DFT results

Calculations on BaSiAs2S6 in C2, #5 (spin polarization neglected) with DFT (r2SCAN) yield a mean atomic volume of 29.1 Å^3/atom. Calculations on barium disilicate in C2/c, #15 (at T = 300 K) with DFT (r2SCAN) yield a median v_g of heat-carrying phonons along the κ_max direction of 1.8 km/s. Calculations on MgSiSe3 in P2_1/c, #14 with r2SCAN+rVV10 yield an average Bader volume of Mg of 7.0 Å3, an average Bader volume of Si of 8.2 Å3 and an average Bader volume of Se of 37.4 Å3. With r2SCAN+rVV10, we obtain for Np-237 Moessbauer spectrometry of strontium lanthanum neptunium phosphide (Sr2LaNpP4) in P2/m, #10 a Np IS vs. NpAl2 of -9 mm/s. Calculations on lanthanum gold germanide (La3AuGe) in P-1, #2 with DFT (r2SCAN) yield a DOS at E_F with SOC of 0.71 per eV per atom. Calculations on 14H-carborundum with DFT (r2SCAN) yield a V(300 K) of 10.42 Å^3/atom, a density ρ at room temperature of 3.19 g/cc and a B_static of 228 GPa. In experiments on it, the volume is 10.35 Å³/atom (diffraction). In experiments on SiC (phase not stated), the bulk modulus is 224 GPa. In experiments on SiC (α, P63mc), the density is 3.17 g/cm³ (ceramic, sintered with B and Al additions, about 99% dense). With DFT (r2SCAN), we obtain for lanthanum scandium oxide (LaSc2O4) in Fd-3m, #227 a formation energy of -3.52 eV per atom. With DFT (r2SCAN), we obtain for Zr2PdCu3Al2 in P3m1 an ω_p of 3.06 eV, an rms Fermi velocity ⟨v_F²⟩^(1/2) of 4.20 ×10⁵ m/s, a bulk resistivity × electron mean free path of 23.6 ×10⁻¹⁶ Ω m², a lowest Drude plasma frequency of 1.89 eV, a maximum Drude plasma frequency of 3.50 eV and a resistivity scaling figure of merit ρλ for the best axis of 18.9 ×10⁻¹⁶ Ω m². With DFT (r2SCAN), we obtain for the (001) surface plane of Sr3Ti2O5F4 in I4/mmm, #139 (top layer half a layer of F, then Sr, from the bulk band edges) a surface ionization potential of 7.18 eV. Calculations on rubidium chromium selenide (RbCrSe2) in R-3m, #166 (↑↑↓↓ spin order) with optPBE-vdW yield a net magnetization of 0.00 μB/atom. With r2SCAN+SOC, we obtain for VCu2 intermetallic in P6/mmm, #191 an orbital moment per V atom (M ∥ c) of -0.012 μ_B and an orbital contribution to the V magnetic moment with spins oriented along the a axis of -0.008 μ_B. Calculations on Pu2Br2Cl3 in C2/m, #12 with r2SCAN+U yield a magnetisation μ_0M of 0.68 T and a spin polarization at the Fermi level of 100 %. Calculations on V6NiGe in Pm-3 with DFT-PBEsol yield a compression modulus of 207 GPa. With DFT (r2SCAN), we obtain for yttrium copper sulfide (YCuS2) in P2_12_12_1, #19 a compression modulus of 79 GPa. With r2SCAN with HSE06 band edges, we obtain for a H interstitial (H_i) in ZnGa2SiAs4 in I-42m, #121 a charge-state transition level (+/-) referenced to the VBM of 0.75 eV and a charge-state transition level (+/-) under the CBM of 0.93 eV. Calculations on InGaS2Se in Cm, #8 ((001) in-plane biaxial strain of +2.25%) with HLE17 yield a calculated direct band gap of 1.005 eV. Calculations on cesium lithium selenide (CsLiSe) in P-6m2, #187 with hybrid DFT (HSE06) yield a calculated direct band gap of 2.958 eV. Calculations on Cd2HgZnTe4 in Pm with Stillinger-Weber (force field) yield a VRH shear modulus G of 18.72 GPa, a Young's modulus (Voigt–Reuss–Hill average) of 49.34 GPa, a maximum phonon frequency at Γ (simulation cell) of 255.6 1/cm, a Cd3ZnTe4–Hg3ZnTe4 mixing energy (Pm endmembers as reference) of -0.079 meV/atom, a Poisson's ratio ν_H in the Hill approximation of 0.318 and a longitudinal wave speed c_L in a polycrystal of 3.308 km/s. With DFT (r2SCAN), we obtain for HfZrCTe in P-6m2 an ε_1 at 633 nm of 0.01 and an imaginary dielectric function ε_2(633 nm) of 14. With r2SCAN with HSE06 band edges, we obtain for a Cr-on-Ga substitution (CrGa) in gallium tin oxide (Ga4SnO7) in Pmn2_1, #31 (on the 4b lattice site at 0.24, 0.68, 0.02) (remark: further charges may be stable) a ZPL of the conduction-band-to-defect transition (initial charge state +1) of 2.34 eV, a lattice relaxation energy for electron capture by the +1 charge state of 1.44 eV, an average phonon energy ⟨ħω⟩ for electron trapping at a defect of charge +1 of 60 meV, a classical ΔE_b for nonradiative electron capture at charge +1 of 0.14 eV, an emission maximum assuming radiative electron capture by a center of charge +1 of 0.90 eV and a PL FWHM (300 K, electron capture, initial charge +1) of 0.76 eV. Calculations on UO2(H3PO2)(H2PO2)2 in P2_12_12_1, #19 with hybrid DFT (HSE06) yield a calculated E_g of 4.48 eV. With PET-OMat-S (machine-learned potential), we obtain for Ir4Co intermetallic in R-3m, #166 a mean atomic volume of 13.9 Å^3/atom. With DFT (r2SCAN), we obtain for thallium gadolinium copper sulfide (Tl2Gd3Cu5S8) in Cm, #8 a number of electrons in occupied 6s states per Tl atom of 1.9, a barycentre of the filled part of the Tl 6s band referenced to the valence band edge E_v of -4.96 eV, a number of electrons in occupied 6p states per Tl atom of 0.9, a number of electrons in occupied 5d states per Gd atom of 2.0, a number of electrons in occupied 4f states per Gd atom of 7.1 and a barycentre of the filled part of the Gd 4f band referenced to the valence band edge E_v of -4.95 eV. With DFT (r2SCAN), we obtain for Ru5RhAl6 intermetallic in Cmmm, #65 a number of electrons in occupied 4d states per Ru atom of 7.6, an E_F-referenced center of mass of the occupied Ru 4d partial DOS of -2.10 eV, a number of electrons in occupied 4d states per Rh atom of 8.5, an E_F-referenced center of mass of the occupied Rh 4d partial DOS of -2.75 eV, a number of electrons in occupied 3p states per Al atom of 2.0 and an E_F-referenced center of mass of the occupied Al 3p partial DOS of -3.74 eV. Calculations on NbVMn2 intermetallic in P4/mmm, #123 with DFT (LDA) yield a density of electronic states g(E) within roughly 0.2 eV on either side of the Fermi level of 0.418 states/eV per atom. Calculations on Ba2ZnSn3 intermetallic in Fmmm, #69 with DFT (r2SCAN) yield a ρ × λ (worst axis) of 111 ×10⁻¹⁶ Ω m². Calculations on B20 manganese monogermanide ((111) in-plane biaxial strain of +2%) with DFT-PBEsol yield a lattice parameter along the a axis of 4.720 angstrom, a density of 8.065 g/cc, a mean NN distance of 2.402 angstrom, a shortest Ge–neighbor distance in the first coordination shell of 2.363 angstrom, a distance from Ge to its farthest first-shell neighbor of 2.962 angstrom and a strain perpendicular to the (111) plane of -1.514 %. Experiment gives unstrained MnGe (cubic B20, P213) a = 4.78 Å (1.8 K, neutron powder diffraction). Calculations on LiMgPdSn intermetallic in P4/nmm, #129 with PET-OMat-S (machine-learned potential) yield a relative energy vs. F-43m ordering of 55.96 meV/atom. Calculations on Ba 3d5/2 in barium yttrium sulfide (BaY2S4) in Pnma, #62 with hybrid DFT (HSE06) yield a binding energy with respect to the top of the valence band of 774.59 eV. Calculations on diffusion of interstitial N in antiperovskite Sc3InN (path: the easiest) with r2SCAN on a learned potential's paths yield an activation energy for migration of 2.09 eV. Calculations on SrPbIn2Al2Te8 in P422, #89 with DFT-PBEsol yield a Θ_D (elastic) of 170.0 K. Calculations on crystalline Ta3Sc on a ZrO2 substrate, interfacial oxygen 4.5 nm⁻² with DFT (r2SCAN) (remark: a learned potential made the glass) yield a separated-electrode WF of 3.681 eV and a work of adhesion W_ad for rigid separation of 3.467 J/m^2.